Calculated properties

| formula | symmetry | case | method | remark | result | experiment |
|---|---|---|---|---|---|---|
| a-Si0.54Al0.46O1.493N0.185 | - | - | r²SCAN | a learned potential made the glass | static dielectric constant 6.161 | - |
| MgTiO3(01-12) covered by ZnAl2O4(111) | - | - | r²SCAN+rVV10 | - | d_min (film–substrate) 1.80 Å | - |
| Ni6MgAs3P | P-6m2 | - | r²SCAN | - | mean Bader effective charge QB of Mg 1.66 e; mean Bader effective charge QB of Ni 0.12 e; mean Bader effective charge QB of As -0.61 e; mean Bader effective charge QB of P -0.55 e | - |
| Ni4CaO6 | Cmcm | - | r²SCAN+U | metallic, and in good metals electrons carry most of the heat | ratio of bulk to shear moduli (K/G) 2.66; speed of longitudinal sound waves 6.69 km s⁻¹; sound velocity vT (shear mode) 3.35 km s⁻¹; average sound speed v_avg 3.76 km s⁻¹; Debye temperature θD 522 K; glass limit of κ_lat 1.6 W/(m K) | - |
| monoclinic lanthanum phosphate | - | - | HSE | - | ion-clamped dielectric constant 3.18; optical refractive index 1.78; Δn 0.057; normal-incidence reflectance below the band gap 0.079; electronic polarisability 7.75 Å³ per formula unit | refractive index 1.785 (monazite, at 589 nm, least principal value) |
| Sr5BaO6 | C2/m | (111) facet, outermost layer Sr2O2, subsurface BaSrO2, from the bulk band edges | HSE | - | surface ionization potential (IP) 4.34 eV | - |
| MgGeN2(010)/MgIn2S4(100) heterojunction | - | - | r²SCAN+rVV10 with HSE06 band edges | - | valence band offset Ev(MgGeN2) − Ev(MgIn2S4) 0.00 eV; conduction band offset Ec(MgGeN2) − Ec(MgIn2S4) 1.44 eV | - |
| Pd6Ba2SiAs | R-3m | - | r²SCAN | - | imaginary part of the interband dielectric function at 3 eV 10; imaginary part of the interband dielectric function at 5 eV 5.0 | - |
| siderite (iron carbonate) | R-3c | - | GGA-PBEsol | - | G_iso 48.8 GPa; isotropic Young's modulus 129 GPa; ν_iso 0.324; elastic constant C11 239 GPa; elastic constant C12 109 GPa; elastic constant C13 82.1 GPa | shear modulus 51 GPa (siderite, isotropic polycrystal average), Poisson's ratio 0.32 (siderite, isotropic polycrystal average), C11 229 GPa (by Brillouin spectroscopy), C12 112 GPa (by Brillouin spectroscopy), C13 75 GPa (by Brillouin spectroscopy); FeCO3 (siderite, R-3c): Young's modulus 125 GPa (film, 298 K, average, polycrystalline corrosion scale grown on carbon steel, Vickers micro-indentation) |
| KN2SO2F5 | P21/m | - | r²SCAN+rVV10 | - | S quadrupolar coupling magnitude 13.3 MHz; highest nuclear quadrupole resonance frequency of sulfur 6.65 MHz | - |
| δ-tungsten mononitride | - | - | PET-OMAD-S (machine-learned potential) | - | Hill shear modulus 116.8 GPa; E_VRH 316.2 GPa; elastic constant C11 554.1 GPa; elastic constant C12 214.3 GPa; elastic constant C13 286.3 GPa; elastic constant C33 571.1 GPa | WN (phase not stated): Young's modulus 390 GPa (single crystal) |
| Au2Y | I4/mmm | - | r²SCAN | - | Y 4d contribution to N(EF) in states per eV per Y atom 0.54; Au 5d contribution to N(EF) in states per eV per Au atom 0.031 | - |
| Zr3GeO8 | I-42m | - | r²SCAN | - | mean LO phonon frequency ωLO 73 meV | - |
| C6H4Br2 | P21/c | - | r²SCAN+rVV10 | - | closest C–H contact distance 1.08 Å; smallest carbon–carbon separation d_min 1.39 Å; closest C–Br contact distance 1.90 Å | - |
| BaO2(110) covered by NiGe(011) | - | - | r²SCAN+rVV10 | this method failed a lab check: work of separation | work per unit area to separate the interface into two free surfaces 1.34 J m⁻² | - |
| FeIn2AlO6 | R3 | at 600 K | r²SCAN+U | - | 3rd-order/2nd-order force ratio in percent for thermal displacements with classical statistics 20; four-phonon percentage of the total scattering rate of heat-carrying phonons 8; coherence contribution to lattice thermal conductivity in percent 11 | - |
| CaFe2O4 | Pnma | - | r²SCAN+U | - | Ca-site Vzz -1.29 ×10²¹ V/m²; quadrupole asymmetry parameter for calcium 0.22; Ca quadrupolar coupling magnitude 1.27 MHz; highest nuclear quadrupole resonance frequency of calcium 0.271 MHz | - |
| FeCaH3 | Pm-3m | - | r²SCAN | - | calculated band gap 0.00 eV | - |
| Fe2P2O7 | P-1 | - | r²SCAN+U | - | E_above_hull 0.0 meV/atom; ρ 3.85 g cm⁻³ | - |
| Li2Rb3F6 | Fmmm | - | HSE | - | calculated bandgap Eg for a single spin orientation 7.63 eV | - |
| CrAlCa2O5 | Ima2 | - | r²SCAN | - | E_form -3.07 eV/atom | - |
| SrPtAl4 | Cmcm | - | r²SCAN | - | modulus of rigidity (G) 53.3 GPa; E 129 GPa; Poisson's ratio 0.21; ρ 5.45 g cm⁻³; bulk modulus B 74.2 GPa; universal elastic anisotropy index 0.28 | - |
| Zr3HfMgY2Li2N8 | P3m1 | - | r²SCAN with the coupling to phonons | - | γ (r2SCAN) 6.31 mJ/(mol K²) | - |
| Sc2Sb2SeS5 | Pm | - | DFT-LDA | - | volume per atom 22.2 Å^3/atom | - |